Calculations on CuAl2-type iron digermanide (+0.8% (110) biaxial strain) with HSEsol yield a D(E) averaged from about 0.2 eV below to about 0.2 eV above EF of 0.215 states/eV per atom, a spin polarisation of the electronic states near the Fermi level of 49.35 %, a maximum local spin moment of 2.565 μ_B, a strain energy per atom of 1.475 meV atom⁻¹ and an avg. in-plane stress (+ = tension) of 2.015 GPa. As measured, unstrained FeGe2 (I4/mcm) has an ordered moment of 1.2 μB (for Fe).
With r2SCAN, we obtain for Ga7Mn5Sc in Imm2, No. 44 an elastic constant C11 of 130 GPa, an elastic constant C12 of 36.1 GPa, an elastic constant C13 of 37.3 GPa, an elastic constant C22 of 139 GPa, an elastic constant C23 of 56.0 GPa and an elastic constant C33 of 192 GPa.
With r2SCAN+rVV10 with HSE06 band edges, we obtain for the I-42d ZnGeP2(110)/P-4m2 Ga2AsP(100) [zincblende (110)] interface a VBM of the film relative to the substrate of -0.217 eV and a CBM of the film relative to the substrate of -0.109 eV.
With r2SCAN+rVV10 with HSE06 band edges, we obtain for a bilayer with SnSe on top of SnSe2 (remark: unreliable, as it has next to no gap; this method failed a lab check: barrier for holes) a VBM of the bottom layer relative to the top layer of -1.274 eV.